Computed values

Compound, Space group, System, Functional, Remark, Result, experimental value
Tl3SbS4, P-1, p-type carriers, r2SCAN+SOC, -, thermoelectric power at 300 K and a carrier density of 1e+18 cm⁻³ 591 μV K⁻¹; thermoelectric power at 300 K and a carrier density of 1e+19 cm⁻³ 394 μV K⁻¹; thermoelectric power at 300 K and a carrier density of 1e+20 cm⁻³ 200 μV K⁻¹; thermoelectric power at 300 K and a carrier density of 1e+21 cm⁻³ 47 μV K⁻¹, -
Zr2Ni2InSb, I-42d, -, HSEsol, -, calculated energy gap 0.6 eV, -
CsSbPo2, P21/c, "Sr on Cs's site, in the growth that favours it most", r2SCAN+rVV10 with HSE06 band edges, -, formation energy at the VBM for charge state +1 0.24 eV; formation energy at the VBM for charge state 0 0.98 eV; formation energy at the VBM for charge state -1 1.95 eV, -
SrPbMgH6, P3m1, applied [0001]–[1-100] shear of +3.6%, SCAN0, -, calculated smallest valence-to-conduction band gap at the same k-point 3.865 eV; optical transition energy (median) 6.214 eV, -
Sr2ZnReO6, P21/c, -, DFT-r2SCAN, -, μ_Re 0.42 μ_B, -
CdNb2O6, Pbcn, -, DD-r2SCANH with spin-orbit coupling, -, offset of the lowest direct gap above the band gap computed with DD-r²SCANH 0.03 eV, -
GeZr3O8, I-42m, -, DFT-r2SCAN, -, average volume per atom 11 Å^3/atom, volume 10.91 Å³/atom (diffraction)
Y3NiPt2Sn3, P-62m, -, DFT-r2SCAN, -, free-carrier plasma energy without interband screening 3.02 eV; smallest eigenvalue of the unscreened plasma frequency tensor 2.44 eV; lowest plasmon excitation energy 14.74 eV; total solar absorptance of an opaque surface 46 %; daylight transmittance of a 10 nm film 27 %; width of the energy range where the principal components of Re ε differ in sign 0.00 eV, -
NH4At, Imm2, under biaxial strain of -2% in the (001) plane, DFT-PBEsol, doubtful: two programs disagree under PBEsol, lowest zone-centre optic mode frequency (negative when imaginary) -73.53 cm^-1, -
TiSn2, I4/mcm, -, DFT-r2SCAN, -, average volume per atom 23 Å^3/atom, -
CuCrO2, R-3m, -, vdW-DF-cx, -, Cr spin moment 2.27 μ_B, "ordered moment 2.8 μB (single crystal, for Cr, 5 K, neutron diffraction)"
In2PSb, I-42d, "(110) surface plane, 8.8 Å thick layer", DFT-PBEsol, -, surface energy σ 0.5 J m-2, -